DFT results

compound & space group & case & method & remark & result & lab value \\
\hline
Cs2Ag2SeS & P21/m & - & r2SCAN+rVV10 & - & occupation n_5p per Cs atom 6.0; occupied Cs 5p band centre relative to the VBM -8.13 eV; occupation n_4d per Ag atom 9.8; occupied Ag 4d band centre relative to the VBM -3.41 eV; occupation n_4p per Se atom 5.1; occupied Se 4p band centre relative to the VBM -1.40 eV & - \\
hexagonal Gd₃WO₆(BO₃) & P6₃, No. 173 & absolute temperature 600 K & DFT (r2SCAN) & - & κ_lat 1.6 W m⁻¹ K⁻¹; lattice thermal conductivity κl in the absence of isotopic disorder 1.7 W m⁻¹ K⁻¹; κ_lat (grain size 100 nm) 1.5 W m⁻¹ K⁻¹; phonon thermal diffusivity Dph 0.54 mm²/s; CV/V 3.05 MJ/(m³ K); anharmonic phonon linewidth as a percentage of phonon frequency (weighted by heat capacity) 5.6 & - \\
tetragonal TiIr₃Ga₂ & P4/mmm, No. 123 & - & DFT (r2SCAN) & - & principal component of the electric field gradient at the titanium site -0.24 ×10²¹ V/m²; asymmetry parameter η of the Ti EFG tensor 0.00; magnitude of CQ(Ti) 1.45 MHz; maximum titanium nuclear quadrupole resonance (NQR) frequency 0.311 MHz; principal component of the electric field gradient at the gallium site -1.66 ×10²¹ V/m²; asymmetry parameter η of the Ga EFG tensor 0.00 & - \\
cubic Ba₃Zn₅In₂O₁₁ & F4̄3m, No. 216 & - & r2SCAN shifted to the HSE06 gap & - & direct-transition absorption onset at α = 10 × 10⁴ cm⁻¹ 4.39 eV; coefficient of direct absorption for 589 nm light 0.00 per μm; theoretical maximum power conversion efficiency of a 0.5 μm thick solar cell from direct absorption 1.6 % & - \\
ZnZr6Sn & P-6m2 & - & MS-B86bl & - & E_f -0.28 eV/atom & - \\
Ca2SeS & R-3m & - & DFT (r2SCAN) & - & bandgap at 300 K computed with the r²SCAN functional 2.40 eV & - \\
orthorhombic antimony trisulfide & - & - & r2SCAN+rVV10 & - & volume per atom 26.1 A^3/atom & volume 24.33 Å³/atom (225 K, diffraction) \\
HfTiPdAu & P4mm & - & DFT (r2SCAN) & - & Drude plasma energy ħΩ_p 3.92 eV; Fermi-surface rms average of vF 4.45 ×10⁵ m/s; interconnect figure of merit ρλ 14.6 ×10⁻¹⁶ Ω m²; plasma frequency along the direction where it is lowest 3.19 eV; largest principal value of ωp 4.23 eV; ρλ product along the best axis 12.7 ×10⁻¹⁶ Ω m² & - \\
glassy germanium-phosphorus-tellurium-selenium (42 at.% Ge, 8 at.% P, 19 at.% Te and 31 at.% Se) & - & - & r2SCAN+rVV10 & a learned potential made the glass & density ρ 4.84 g/cm3 & - \\
VO2 & P-1 & - & hybrid DFT (HSE06) & - & clamped-ion dielectric permittivity ε(∞) 5.00; refr. index 2.24; birefringence δ 0.297; sub-bandgap reflectance 0.146; αel 4.81 Å³ per formula unit & VO2 (P21/c): electronic permittivity 9.7, refractive index 2.59 \\
rhombohedral LaCo₃Si₇ & R3̄c, No. 167 & - & DFT (r2SCAN) & metallic, and in good metals electrons carry most of the heat & Pugh's ratio B/G 1.32; longitudinal wave velocity 7.40 km/s; transverse elastic wave velocity vt 4.54 km/s; average acoustic velocity 5.02 km/s; Debye characteristic temperature 621 K; κ_min 1.6 W m⁻¹ K⁻¹ & - \\
monoclinic RbC₄N₅ & P2₁/c, No. 14 & - & hybrid DFT (HSE06) & - & calculated bandgap 4.99 eV & - \\
BaAs3 & C2/m & (001) surface, ending in Ba over As & r2SCAN+rVV10 & - & Ba surface-atom displacement along the outward normal, referenced to the slab center -0.19 angstrom & - \\
BiCoF6 & P-1 & - & r2SCAN+U & - & E_f -2.33 eV/atom & - \\
monoclinic Ti(AsO₄)F & C2/c, No. 15 & (1 0 1) face, 0.5 F (out of TiAsF) termination above O, O, TiAsF₀.₅ (out of TiAsF) and O, from the bulk band edges & hybrid DFT (HSE06) & - & E_vac − E_VBM 10.59 eV & - \\
monoclinic Sm₅Ir₂O₁₂ & C2/m, No. 12 & - & DFT (r2SCAN) & - & electron band mass 34.00 m₀ & - \\